{"formula": "SmNi₂Si₂", "sg": "#139", "xc": "r²SCAN", "remark": "4f moments left out", "magnetic moment per atom [μ_B/atom]": 0.0}
{"formula": "La₃AgSiSe₇", "sg": "#173", "xc": "HSE06", "magnetic moment per atom [μ_B/atom]": 0.0}
{"formula": "Sb₂O₃(TeO₃)", "sg": "#4", "xc": "r²SCAN", "magnetic moment per atom [μ_B/atom]": 0.0}
{"formula": "Cu₃Te₂", "sg": "#129", "xc": "r²SCAN", "magnetic moment per atom [μ_B/atom]": 0.0}
{"formula": "Pb₃ScF₉", "sg": "#148", "xc": "r²SCAN+rVV10", "magnetic moment per atom [μ_B/atom]": 0.0}
{"formula": "Mn3As2", "sg": "F-43m", "xc": "r²SCAN", "magnetic moment per atom [μ_B/atom]": 0.0, "experimental value": "Mn3As2 (C2/m): net moment = 0.198 μB/atom (in a field of 10 kOe, at a low temperature, by magnetometry, on a powder)"}
{"formula": "Fe₂InO₄", "sg": "#12", "xc": "r²SCAN", "magnetic moment per atom [μ_B/atom]": 0.0}
{"formula": "RbNa5O3", "sg": "I-4m2", "xc": "r²SCAN", "magnetic moment per atom [μ_B/atom]": 0.0}
{"formula": "CdZnSeS", "sg": "#160", "xc": "r²SCAN+rVV10", "magnetic moment per atom [μ_B/atom]": 0.0}
{"formula": "Rb₂MgF₄", "sg": "#227", "xc": "r²SCAN", "magnetic moment per atom [μ_B/atom]": 0.0}
{"formula": "LiAu₂CrF₆", "sg": "#225", "xc": "r²SCAN+U", "remark": "the magnetic order is undecided", "magnetic moment per atom [μ_B/atom]": 0.0}
{"formula": "TaFeP", "sg": "#62", "xc": "LDA", "magnetic moment per atom [μ_B/atom]": 0.0}
{"formula": "CeRu2Si2", "sg": "I4/mmm", "xc": "r²SCAN", "magnetic moment per atom [μ_B/atom]": 0.2}
{"formula": "RbNbN₂", "sg": "#122", "xc": "GGA-PBE", "magnetic moment per atom [μ_B/atom]": 0.0}
{"formula": "BaPbTi2O6", "sg": "R3m", "xc": "r²SCAN", "magnetic moment per atom [μ_B/atom]": 0.0}
{"formula": "Ca₂Ni₁₇", "sg": "#166", "xc": "r²SCAN", "magnetic moment per atom [μ_B/atom]": 0.5}
{"formula": "LuAl₂Si₂", "sg": "#164", "xc": "r²SCAN", "magnetic moment per atom [μ_B/atom]": 0.0}
{"formula": "HfFeRu₄Ge₂", "sg": "#123", "xc": "r²SCAN+rVV10", "magnetic moment per atom [μ_B/atom]": 0.5}
{"formula": "CsTl₃F₄", "sg": "#6", "xc": "r²SCAN", "magnetic moment per atom [μ_B/atom]": 0.0}
{"formula": "MnPdTe", "sg": "#216", "xc": "GGA-PBE", "magnetic moment per atom [μ_B/atom]": 0.0}
{"formula": "In(ClO₂)₃", "sg": "#155", "xc": "r²SCAN", "magnetic moment per atom [μ_B/atom]": 0.0}
{"formula": "γ′-tetrairon mononitride", "xc": "r²SCAN", "magnetic moment per atom [μ_B/atom]": 2.2, "experimental value": "saturation moment per atom = 1.772 μB (powder, magnetization)"}
{"formula": "Ba₄Hg₃", "sg": "#220", "xc": "GGA-PBE", "magnetic moment per atom [μ_B/atom]": 0.0}
{"formula": "TlLaSnTe₃", "sg": "#44", "xc": "r²SCAN+rVV10", "magnetic moment per atom [μ_B/atom]": 0.0}